DFT results

We ran PET-OMAD-S (machine-learned potential) on diamond cubic tin and found that its cell volume per atom is 34.8 Å^3/atom. As measured, Sn (Fd-3m) has a volume of 34.19 Å³/atom (diffraction). We ran r2SCAN+rVV10 on HfMnN2 (P3m1) and found that its cell volume per atom is 12.2 Å^3/atom. We ran DFT-r2SCAN on CaGe2 (I4/mmm) and found that its cell volume per atom is 25.1 Å^3/atom. We ran vdW-DF3-opt2 on SrRbI3 (R3c) and found that its cell volume per atom is 48.1 Å^3/atom. We ran PET-OMAD-S (machine-learned potential) on trigonal magnesium arsenide and found that its cell volume per atom is 21.0 Å^3/atom. Measurements on Mg3As2 (Pn-3m) find a volume of 22.70 Å³/atom (diffraction). When CoTiB3 (Imma) is calculated with DFT-r2SCAN, the cell volume per atom is 8.2 Å^3/atom. When ZnTe (F-43m) (+3% uniaxial strain along [111]) is calculated with vdW-DF-C09, the cell volume per atom is 29.4 Å^3/atom. Measurements on unstrained ZnTe (F-43m) find a volume of 28.08 Å³/atom (diffraction). When Hg3PCl3 (P-3m1) is calculated with r2SCAN+rVV10, the cell volume per atom is 26.2 Å^3/atom. When OsKAs (P4/nmm) is calculated with r2SCAN+rVV10, the cell volume per atom is 28.8 Å^3/atom. We ran DFT-r2SCAN on CdAg4Pt4 (I4/mmm) and found that its cell volume per atom is 16.4 Å^3/atom. When MgLi2F4 (R3m) is calculated with DFT-r2SCAN, the cell volume per atom is 10.0 Å^3/atom. When Zn2SSe (P-4m2) (+3% biaxial strain in the (001) plane) is calculated with PBE+D3(BJ), the cell volume per atom is 21.4 Å^3/atom.